* Ag₄Zn (space group Pnma): r2SCAN, at 300 K with vibrations r2SCAN volume at room temperature including vibrational effects 16.96 A^3/atom
* YCu2 (space group Imma): r2SCAN, at 300 K with vibrations r2SCAN volume at room temperature including vibrational effects 17.92 A^3/atom [observed: volume = 18.07 Å³/atom (diffraction)]